Simulation summary

With HSE06 hybrid DFT, we obtain for AuIr2Te4 (space group No. 227) a calculated E_g^SOC of 0.00 eV. With r2SCAN meta-GGA, we obtain for Ba3Cu4P4 (space group No. 164) a formation energy per atom of -0.71 eV atom⁻¹. Calculations on MoB2O6 (space group No. 72) with HSE06 hybrid DFT yield a calculated E_g (direct) of 3.97 eV and a calculated E_g^SOC of 3.96 eV. With r²SCAN+rVV10, we obtain for C8H8I2NO2Rh (space group No. 2) a principal component of the electric field gradient at the nitrogen site of -2.15 ×10²¹ V/m², a N-site field-gradient asymmetry parameter of 0.07, an unsigned quadrupole coupling constant (QCC) of N of 1.06 MHz, a highest NQR transition frequency for N of 0.815 MHz, a principal component of the electric field gradient at the rhodium site of -0.79 ×10²¹ V/m² and a Rh-site field-gradient asymmetry parameter of 0.26. With r²SCAN+rVV10, we obtain for the hexagonal molybdenum disulfide (0001)/calcium hydride chloride (001) interface a separation work of 0.238 J/m², a minimum atom–atom distance between film and substrate of 3.44 angstrom and an interface dipole of 0.0478 eV. Calculations on holes in ZnIr2S4 (space group Fd-3m) with r²SCAN with spin–orbit coupling (remark: The undoped crystal's own electrons and holes change the coefficient by 10 μV/K or more up to 10¹⁸ per cm³ at 900 K, and the second set's often at heavier doping and lower temperature too. Those values hang on the gap, and on giving electrons and holes the same relaxation time. r2SCAN usually makes a gap too narrow. HSE06 gives these bands a gap of 2.13 eV) yield a Seebeck coefficient at 300 K and a carrier concentration of 1e+18 cm⁻³ of 737 μV/K, a Seebeck coefficient at 300 K and a carrier concentration of 1e+19 cm⁻³ of 539 μV/K, a Seebeck coefficient at 300 K and a carrier concentration of 1e+20 cm⁻³ of 342 μV/K and a Seebeck coefficient at 300 K and a carrier concentration of 1e+21 cm⁻³ of 148 μV/K. With r²SCAN+rVV10, we obtain for amorphous C82Si18 at 2.931 g/cm³ (remark: a learned potential made the glass) a tensile modulus of 387.691 GPa, an average coordination number Z of 3.660, an average bond distance of 1.667 angstrom, a formation energy of 0.564 eV atom⁻¹ and a pressure of 5.254 GPa. With r2SCAN meta-GGA, we obtain for the (1 0 2) Ti3Nb2Mo surface (space group No. 11) a workfunction of 3.41 eV. Calculations on YSc4In15 (space group No. 123) with r2SCAN meta-GGA yield a L* value of 87, a colour parameter a* of -1, a color parameter b* of 7 and a C* (CIELAB color) of 7. Calculations on C10H8Br2Cl2P2Pt (space group P-1) with r2SCAN meta-GGA (remark: doubtful: it includes the strain energy of another functional's geometry) yield a formation energy per atom of -0.13 eV atom⁻¹. With r²SCAN with spin–orbit coupling, we obtain for electrons in BaZn(CO3)F2 (space group No. 176) a highest power factor normalised by the relaxation time at 600 K with a Seebeck coefficient of magnitude no less than 100 microvolts per K of 8.6 ×10¹⁰ W/(m K² s) and a highest power factor normalised by the relaxation time at 900 K with a Seebeck coefficient of magnitude no less than 100 microvolts per K of 17 ×10¹⁰ W/(m K² s). With r2SCAN meta-GGA, we obtain for Mg3Au4Al (space group No. 123) a shear elastic modulus of 33.6 GPa, a tensile modulus of 90.9 GPa, a Poisson coefficient of 0.35, a crystal density of 10.8 g/cm³, a hydrostatic bulk modulus of 102 GPa and a Ranganathan–Ostoja-Starzewski anisotropy index of 2.5. Calculations on the point defect V_Ru in arsenopyrite-type RuSbS (in the growth environment that most promotes this defect) with r²SCAN with HSE06 band edges (remark: further charges may be stable) yield a defect formation energy at the valence band maximum (q = 0) of 2.26 eV, a defect formation energy at the valence band maximum (q = -1) of 3.16 eV, a defect formation energy at the valence band maximum (q = -2) of 4.15 eV and a defect formation energy at the valence band maximum (q = -4) of 7.34 eV. With r2SCAN meta-GGA, we obtain for B2AlInPAs3 (space group No. 8) a crystal density of 4.627 g/cm³, an average nearest-neighbor distance ⟨d_NN⟩ of 2.164 angstrom, a lattice parameter a of 14.16 angstrom, a unit-cell parameter b of 3.711 angstrom, a c of 6.411 angstrom and a conventional unit cell angle β of 116.8 degrees. Calculations on FeAsO4 (space group No. 74) with r²SCAN+U yield a formation energy per atom of -1.53 eV atom⁻¹. In the lab, FeAsO4 (P21/c) shows a formation enthalpy of -899 kJ/mol (298.15 K, calorimetry). Calculations on Zr2CuSb3 (space group No. 115) with r2SCAN meta-GGA yield a cell volume per atom of 22.2 Å³ per atom. As measured, it has a volume of 22.51 Å³/atom (diffraction). With r2SCAN meta-GGA, we obtain for MnCuAu2 (space group No. 139) an unscreened intraband plasma energy of 6.24 eV, a localized surface plasmon resonance quality factor −ε_1/ε_2 at 633 nm of 0.42, a percentage of solar radiation absorbed by an opaque slab of 31 %, a light transmittance τ_v of a 10 nm layer of 26 % and an absorptive part ε_2 of the interband dielectric function averaged from 800 to 2500 nm of 38. Calculations on PuCl3 (space group P63/m) with HSE06 hybrid DFT (remark: doubtful) yield a calculated bandgap energy of 0.00 eV. Calculations on BaSrMgSbP (space group No. 36) with r²SCAN and r²SCAN+rVV10 (remark: signs depend on the cell's orientation) yield an optical-phonon contribution to the Pockels tensor element r33 of 2.66 pm/V, an optical-phonon contribution to the Pockels tensor element r42 of -1.00 pm/V, an optical-phonon contribution to the Pockels tensor element r13 of -0.59 pm/V, an optical-phonon contribution to the Pockels tensor element r51 of -0.35 pm/V and an optical-phonon contribution to the Pockels tensor element r23 of 0.37 pm/V. With r2SCAN meta-GGA, we obtain for Zr3FeCo8 (space group R3m) a J_s of 0.92 T and a spin polarisation P(E_F) of -22 %. Calculations on C8H14F3PS (space group No. 2) with r²SCAN+rVV10 yield a cell volume per atom of 9.6 Å³ per atom. With r²SCAN with HSE06 band edges, we obtain for tantalum diboride on a diamond(111) substrate (remark: this method failed its lab check) an electron barrier height of 4.19 eV and a hole barrier height of 1.10 eV. With r2SCAN meta-GGA, we obtain for MgTa3B8 (space group No. 191) a principal component of the electric field gradient at the magnesium site of 0.42 ×10²¹ V/m², a Mg-site field-gradient asymmetry parameter of 0.00, an unsigned quadrupole coupling constant (QCC) of Mg of 2.02 MHz and a highest NQR transition frequency for Mg of 0.605 MHz. With r2SCAN meta-GGA, we obtain for Sr3Pt2Si4 (space group No. 12) an unscreened plasma frequency of 3.84 eV, a root-mean-square Fermi velocity of 7.17 ×10⁵ m/s, a ρλ of 26.1 ×10⁻¹⁶ Ω m², a lowest free-carrier plasma energy of 0.89 eV, a largest principal plasma frequency of 5.49 eV and a resistivity scaling figure of merit ρλ for the best axis of 13.3 ×10⁻¹⁶ Ω m². With r²SCAN+U+rVV10, we obtain for TiBr2 (space group No. 164) a rate of change of the band gap with pressure of -77.6 meV/GPa, a calculated change in band gap per unit volumetric strain of 1.45 eV, a calculated rate of change of the minimum vertical gap with the natural logarithm of volume of 0.68 eV, a d ln M/d ln V of 0.08 and a hydrostatic bulk modulus of 18.7 GPa. Calculations on Ca2Au3 (space group Immm) with r2SCAN meta-GGA yield an imaginary part of the interband dielectric function at 0.5 eV of 65, an imaginary part of the interband dielectric function at 0.75 eV of 34, an imaginary part of the interband dielectric function at 1 eV of 17, an imaginary part of the interband dielectric function at 1.25 eV of 11, an imaginary part of the interband dielectric function at 1.5 eV of 13 and an imaginary part of the interband dielectric function at 2 eV of 10. With r2SCAN meta-GGA, we obtain for BaNiPdAs2 (space group No. 119) an unscreened plasma frequency of 4.33 eV, a root-mean-square Fermi velocity of 4.75 ×10⁵ m/s, a ρλ of 13.0 ×10⁻¹⁶ Ω m², a lowest free-carrier plasma energy of 2.40 eV, a largest principal plasma frequency of 5.02 eV and a resistivity scaling figure of merit ρλ for the best axis of 9.86 ×10⁻¹⁶ Ω m². Calculations on SrSnSb (space group No. 63) with r²SCAN+rVV10 yield a partial DOS of Sr 4d states at E_F per eV and Sr atom of 0.69, a partial DOS of Sn 5s states at E_F per eV and Sn atom of 0.098, a partial DOS of Sn 5p states at E_F per eV and Sn atom of 0.59, a partial DOS of Sb 5s states at E_F per eV and Sb atom of 0.040 and a partial DOS of Sb 5p states at E_F per eV and Sb atom of 0.24. Calculations on Cs2HgGeSe4 (space group No. 121) (under uniaxial strain of -3.6% in the [110] direction, other dimensions fixed) with r2SCAN meta-GGA (remark: without LO-TO splitting) yield a top zone-centre optical mode of 268 cm-1. With r²SCAN+rVV10, we obtain for the (10-14) surface of Mg3In (space group R-3m) a workfunction of 3.87 eV. Calculations on β-Ge3N4 (space group P63/m) with r2SCAN meta-GGA yield a bulk modulus B of 199 GPa. Experimentally, Ge3N4 (P63/m) has a bulk modulus of 218 GPa (β). With PET-MAD-S 1.6 (machine-learned potential), we obtain for C4H7I2NS2 (space group No. 9) (uniaxially strained by +1.6% along [010]) a cell volume per atom of 15.9 Å³ per atom. In experiments on unstrained C4H7I2NS2 (Cc), the volume is 15.58 Å³/atom (293 K, diffraction).